Simulation summary

compound	symmetry	case	expt.	method	remark	result
YPd₆Sn₄	P6̄m2, #187	-	-	r2SCAN	-	interband ε2 (3 eV) 11; interband ε2 (5 eV) 7.0
PtZn2Ga8	C2/m	-	-	r2SCAN	-	states at the Fermi level per eV per atom of its element (Pt 5d) 0.18; states at the Fermi level per eV per atom of its element (Zn 3d) 0.008; states at the Fermi level per eV per atom of its element (Ga 4s) 0.065; states at the Fermi level per eV per atom of its element (Ga 4p) 0.26
thorium nitride bromide (ThNBr)	P4/nmm, #129	Nb atom occupying a Th lattice site, in the growth that favours it most	-	r²SCAN+rVV10 with HSE06 band edges	-	formation energy with Fermi level at valence band top (charge +1) -0.31 eV; formation energy with Fermi level at valence band top (charge 0) 1.52 eV; formation energy with Fermi level at valence band top (charge -1) 4.86 eV; formation energy with Fermi level at valence band top (charge -2) 8.65 eV; formation energy with Fermi level at valence band top (charge -3) 12.91 eV
LuGaO3	C2/m	-	-	HSE06@PBE	-	calculated band gap 5.10 eV
CuIn₂PS₂	I4̄m2, #119	S vacancy, in the growth that favours it most	-	r²SCAN with HSE06 band edges	further charges may be stable	formation energy with Fermi level in mid gap 1.91 eV
Fe₃Co₃Rh₂	Cm, #8	-	-	r2SCAN	-	calculated band gap 0.00 eV
CaB₂SiO₆	R3̄, #148	+1% biaxial strain in the (11-20) plane	-	r2SCAN	-	lowest optical phonon at the zone centre (negative if imaginary) 185.8 cm⁻¹; mean electronic relative permittivity 2.959; long-wavelength refractive index (mean over directions) 1.720
LaPtZn	P6̄m2, #187	-	-	r2SCAN	-	unscreened plasma energy of free electrons 4.64 eV; least unscreened plasma energy over polarisations 4.13 eV; lowest plasmon 11.91 eV; plasmonic quality −ε1/ε2 at 633 nm 0.90; sunlight absorbed by an opaque piece 37 %; daylight through a 10 nm film 42 %
coesite (silicon dioxide)	-	P atom occupying a Si lattice site, site 8f at 0.22 0.41 0.46	-	r²SCAN with HSE06 band edges	-	transition level above valence band (+1/-1) 5.97 eV; transition level below conduction band (+1/-1) 1.73 eV
Zr₃Ti₃Ga₂P	P6̄2m, #189	-	-	PBEsol	-	density of states within about 0.2 eV of the Fermi level 0.766 states/eV per atom; shear modulus (Hill average) 83.11 GPa; Young's modulus (Hill average) 207.5 GPa; elastic constant C11 246.5 GPa; elastic constant C12 72.32 GPa; elastic constant C13 97.23 GPa
YSc₂In₂N₅	C2/m, #12	-	-	PBEsol	-	volume 12.4 Å³/atom
Cu₅FeSc₂Ga₃AlO₁₃	P3m1, #156	-	-	r²SCAN+U	-	shear modulus 54 GPa; Young's modulus 147 GPa
C16H18NO3P	P-1	-	-	r²SCAN+rVV10 shifted to the HSE06 gap	-	refractive index at long wavelengths 1.73; electronic permittivity 2.98; refractive index at 589 nm 1.76; birefringence at long wavelengths 0.280; birefringence at 589 nm 0.313; Abbe number 28
K2Na3InO4	Pnnm	-	-	r2SCAN	-	mean Bader charge (K) 0.81 e; mean Bader charge (Na) 0.84 e; mean Bader charge (In) 1.65 e; mean Bader charge (O) -1.45 e
C₁₅H₁₆N₂O₅S	P1̄, #2	-	-	r²SCAN+rVV10 shifted to the HSE06 gap	-	onset of direct absorption at 1 per μm 4.34 eV; calculated onset above band gap 0.01 eV; onset of direct absorption at 10 per μm 4.41 eV; direct absorption at 589 nm 0.00 per μm; efficiency of an ideal solar cell 0.5 μm thick by direct absorption 0.0 %
Li₂CuCdCl₆	C2/c, #15	-	-	r²SCAN+U	-	mean Bader basin volume (Li) 3.7 Å³; mean Bader basin volume (Cu) 11.4 Å³; mean Bader basin volume (Cd) 16.0 Å³; mean Bader basin volume (Cl) 31.1 Å³
CdGaAlSe2TeS	P1	-	-	PET-OMAD-S+D3(BJ) (machine-learned potential)	-	volume 24.8 Å³/atom
NaInZrBr₆	P3̄1c, #163	-	-	r²SCAN+rVV10	-	energy above hull 33 meV/atom; cohesive energy 3.51 eV/atom; density 3.93 g/cm³
Sc₂Mo₃Si₄	Pnma, #62	-	-	r²SCAN+SOC	The undoped crystal's own electrons and holes change the coefficient by 10 μV/K or more up to 10²¹ per cm³ at 300 K, up to 10²¹ at 600 K and up to 10²¹ at 900 K, and the second set's often at heavier doping and lower temperature too. Those values, of which some even have their sign reversed, hang on the overlap, and on giving electrons and holes the same relaxation time. HSE06 gives these bands no gap	undoped conductivity over relaxation time (a, 300 K) 11 ×10¹⁸ per Ω m s; undoped conductivity over relaxation time (a, 600 K) 18 ×10¹⁸ per Ω m s; undoped conductivity over relaxation time (a, 900 K) 26 ×10¹⁸ per Ω m s; undoped conductivity over relaxation time (b, 300 K) 20 ×10¹⁸ per Ω m s; undoped conductivity over relaxation time (b, 600 K) 32 ×10¹⁸ per Ω m s; undoped conductivity over relaxation time (b, 900 K) 40 ×10¹⁸ per Ω m s
4H-zinc(II) sulfide	-	-3% uniaxial strain along [1-100]	unstrained ZnS (4-layer polytype, P63mc): volume 19.81 Å³/atom (diffraction)	r2SCAN	-	volume 19.3 Å³/atom
ScRh₂Si	Cmcm, #63	-	-	r2SCAN	-	unscreened plasma energy of free electrons 3.88 eV; least unscreened plasma energy over polarisations 3.72 eV; lowest plasmon 19.17 eV; sunlight absorbed by an opaque piece 50 %; daylight through a 10 nm film 26 %; width of hyperbolic range 0.00 eV
Cs2Li2P2S6	C2/m	-	-	r²SCAN+rVV10	-	hole mass (along b) 0.80 m_e; hole mass (at 2° from c) 2.4 m_e; hole mass (at 2° from the normal to the bc plane) 13 m_e
BaYMn₂O₅	P4/nmm, #129	Mn–Y antisite pair, charge: 0	-	r²SCAN+U	-	energy to exchange two nearby atoms 2.22 eV
NiFe₃V₂(PO₄)₆	P1, #1	-	-	r²SCAN+U	-	electrons per atom (filled shells, Ni 3d) 8.2; band centre from the valence band top (filled shells, Ni 3d) -2.27 eV; electrons per atom (filled shells, Fe 3d) 5.6; band centre from the valence band top (filled shells, Fe 3d) -6.01 eV; electrons per atom (filled shells, V 3d) 3.0; band centre from the valence band top (filled shells, V 3d) -2.67 eV
Si₅C	P3m1, #156	-	-	PET-OMat-S (machine-learned potential)	-	lowest optical phonon at the zone centre (negative if imaginary) 99.26 cm⁻¹
Ra₂MgSeO₆	Fm3̄m, #225	-	-	r2SCAN	without LO-TO splitting	highest zone-center phonon frequency 622 cm-1
SrNiF₆	R3̄m, #166	-	-	r²SCAN+U	-	mean Bader charge (Sr) 1.78 e; mean Bader charge (Ni) 1.89 e; mean Bader charge (F) -0.61 e
Hg₂PoTe	P4/mmm, #123	+3% uniaxial strain along [110], other dimensions held	-	r²SCAN+SOC	doubtful	energy relative to the unstrained cell 5.798 meV/atom
Sc2Pd4InSn	R-3m	-	-	r2SCAN	-	resistivity times mean free path along worst axis 15.3 ×10⁻¹⁶ Ω m²
RbSbB₂O₆	Pmn2₁, #31	-	-	r²SCAN shifted to the HSE06 gap	-	refractive index at long wavelengths 1.64; electronic permittivity 2.69; refractive index at 589 nm 1.66; birefringence at long wavelengths 0.041; birefringence at 589 nm 0.044; Abbe number 57
monoclinic barium bismuthate	C2/m, #12	+4.5% uniaxial strain along [001], other dimensions held	-	MACE-MPA-0 (machine-learned potential)	-	energy relative to the unstrained cell 19.46 meV/atom; uniaxial stress, positive in tension 7.865 GPa
La₅Al₂As	I4/mcm, #140	-	-	r2SCAN	-	resistivity times mean free path along worst axis 41.1 ×10⁻¹⁶ Ω m²; spin polarisation of current -2 %